First-principles data

r2SCAN+rVV10 gives Ba2PtSe (space group R-3m) (calculated at 300 K) a lattice thermal conductivity of 2.9 W/(m K), an isotopically pure lattice thermal conductivity of 2.9 W/(m K), a lattice thermal conductivity in 100 nm grains of 2.3 W/(m K), a lattice thermal diffusivity of 2.4 mm²/s, an isochoric heat capacity of 1.20 MJ/(m³ K) and a heat capacity weighted anharmonic linewidth percent of frequency of 1.3.

HSE06 gives the (0 0 1) facet of Sr8N4O (space group F-43m) (d_slab = 10.8 Å) a work function of 2.60 eV.

PBEsol on HSE06 bands predicts that electrons in LiNbO3-type ZnSnO3 (space group R3c) has a density of states mass of all valleys at 300 K of 0.24 m_e, an effective density of states at 300 K of 0.29 ×10¹⁹ per cm³, a modelled Seebeck coefficient at 1e18 per cm3 at 300 K of -270 μV/K, a modelled highest power factor at 300 K of 3.2 μW/(cm K²), an electronic permittivity of 4.20 and a static permittivity of 17.0.

r2SCAN+U predicts that nickel niobate (space group P4_2/mnm) has a largest atomic moment of 1.70 μB, a magnetisation of 0.00 T and a lead of parallel spins over the best other order of -4 meV per magnetic atom.

r2SCAN+rVV10 gives C14H8N2O2 (space group P2_1/c) a bulk modulus of 12 GPa.

r2SCAN gives ScGa(BO3)2 (space group R-3) a computed band gap of 5.04 eV.

PBEsol predicts that Sr2AlTaO6 (space group R-3) (on the lattice of Ca2AlTaO6) has a lowest optical phonon at the zone centre (negative if imaginary) of 32.82 cm⁻¹, a mean electronic relative permittivity of 4.405, a long-wavelength refractive index (mean over directions) of 2.099 and a birefringence (extraordinary less ordinary index) of -0.009.

As measured, unstrained PtGa2 (Fm-3m) has a resistivity of 19.05 μΩ cm (single crystal, 293 K, four-probe). PBEsol gives fluorite-type PtGa2 (space group Fm-3m) (-1% uniaxial deformation along [001]) a lowest optical phonon at the zone centre (negative if imaginary) of 165.5 cm⁻¹, a resistivity from phonons at 300 K (in the basal plane) of 11.08 μΩ cm, a resistivity from phonons at 300 K (along c) of 11.62 μΩ cm, an electron-phonon coupling constant λ of 0.674 and an electrons' mean free path at 300 K of 7.661 nm.

r2SCAN+rVV10 predicts that mercury peroxide (space group C2/m) has a computed least direct gap of 1.54 eV and a computed band gap with spin-orbit coupling of 0.69 eV.

Boltzmann equation in r2SCAN gives Cd2GeSiP4 (space group I-4) a share of the lattice thermal conductivity that is tunnelling between modes at 300 K by the Boltzmann equation in r2SCAN of 0.43 %, a ratio of the best direction's lattice thermal conductivity to the worst's at 300 K by the Boltzmann equation in r2SCAN of 1.07, a lattice thermal conductivity in its worst direction at 300 K by the Boltzmann equation in r2SCAN of 12.39 W/(m K), a mean width of the phonons, as a share of their frequency, at 300 K by the Boltzmann equation in r2SCAN of 0.90 % and a mean lattice thermal conductivity at 300 K by the Boltzmann equation in r2SCAN of 12.99 W/(m K).

r2SCAN predicts that Ba2SiN2 (space group Cmce) has a rms displacement along one axis at 0 K (Ba) of 0.040 Å, a rms displacement along one axis at 0 K (Si) of 0.053 Å and a rms displacement along one axis at 0 K (N) of 0.069 Å.

EAM (force field) predicts that NiAu2 (space group I4/mmm) has a lowest optical phonon at the zone centre (negative if imaginary) of 75.93 cm⁻¹.

r2SCAN gives Ba2RuH6 (space group Fm-3m) a mean phonon frequency (Ba) of 90 cm-1, a mean phonon frequency (Ru) of 166 cm-1 and a mean phonon frequency (H) of 1006 cm-1.

r2SCAN+rVV10 predicts that LaB (space group Cmcm) has a nearest neighbours (B–B) of 1.68 Å and a nearest neighbours (La–B) of 2.77 Å.

r2SCAN predicts that CaAg2SiS4 (space group I222) (remark: signs depend on the cell's orientation) has an ions' part of the Pockels coefficient (r63) of 2.08 pm/V, an ions' part of the Pockels coefficient (r41) of 1.37 pm/V and an ions' part of the Pockels coefficient (r52) of 0.79 pm/V.

r2SCAN gives Cr2As (space group P4/nmm) a computed band gap of 0.00 eV.

r2SCAN predicts that MgZr2Pd3 (space group P4/mmm) has a colour CIELAB (L*) of 78, a colour CIELAB (a*) of 3, a colour CIELAB (b*) of 21 and a colour CIELAB (C*) of 21.

HSE06+D3 gives KGaSe2 (space group I-4m2) a net moment of 0.00 μB per atom.

r2SCAN+rVV10 gives a V_Te^0 center in In2TeS4 (space group I4/m) (in the tellurium-rich limit) a change of net moment of 0.0 μB.

r2SCAN predicts that La2NiCu3Ge4 (space group P-4m2) has a resistivity times mean free path along worst axis of 22.9 ×10⁻¹⁶ Ω m².

r2SCAN with HSE06 band edges predicts that an As_i center in beta-gallia (in the growth limit that most favours this defect) (remark: further charges may be stable) has a formation energy with Fermi level at valence band top (charge +5) of -6.41 eV and a formation energy with Fermi level at valence band top (charge +1) of 2.87 eV.

HSE06 predicts that NbAg5 (space group P4/mmm) (remark: without LO-TO splitting) has a top optical phonon of 178 cm⁻¹.

r2SCAN predicts that ZnBeSe2 (space group R3m) has a mean Bader charge (Zn) of 0.82 e, a mean Bader charge (Be) of 1.63 e and a mean Bader charge (Se) of -1.23 e.

r2SCAN shifted to the HSE06 gap gives Cs3Rb2NpO6 (space group C2/m) a refractive index at long wavelengths of 1.84, an electronic permittivity of 3.37, a refractive index at 589 nm of 1.88, a birefringence at long wavelengths of 0.029, a birefringence at 589 nm of 0.034 and a Abbe number of 26.

r2SCAN gives Ba2BiTaO6 (space group C2/m) a density of 8.01 g/cm³, an energy above competing phases of 10 meV/atom and a cohesive energy of 5.91 eV/atom.

r2SCAN+rVV10 with HSE06 band edges gives P-3m1 SiTe2(01-11) on Fm-3m GeTe(100) (remark: this method failed a lab check: a barrier's change between two metals on one substrate) an electron barrier of 0.62 eV and a hole barrier of -0.33 eV.

HSE06 predicts that Au2CuPd2Sn (space group R3m) (at the lattice parameters of Au2CuIn2Sn) (remark: doubtful: a control may not isolate what it is meant to, or may not be quite as described) has a density of states within about 0.2 eV of the Fermi level of 0.339 states/eV per atom.

In the lab, BaSnO3 (Pm-3m) shows a = 4.117 Å (cubic). rVV10 gives cubic barium tin oxide (space group Pm-3m) a lattice constant a of 4.191 Å.

r2SCANh gives Zn8Ta7O24(NSO3) (space group Pm) a density of 6.52 g/cm³ and an energy above competing phases of 129 meV/atom.

r2SCAN+rVV10 predicts that C3H8ON2 (space group P21212) has a mean Bader charge (C) of 0.91 e, a mean Bader charge (H) of 0.15 e, a mean Bader charge (O) of -1.30 e and a mean Bader charge (N) of -1.31 e.

r2SCAN predicts that Y3Mg3Ir2Pt (space group P-62m) has a reflectance (450 nm) of 57 %, a reflectance (550 nm) of 54 %, a reflectance (633 nm) of 60 % and a reflectance (650 nm) of 61 %.

r2SCAN gives LaYCo4P4 (space group P4/mmm) a field gradient Vzz (Co) of -2.03 ×10²¹ V/m², a field gradient's asymmetry (Co) of 0.57, a quadrupole coupling size (Co) of 20.7 MHz and a highest NQR line (Co) of 4.28 MHz.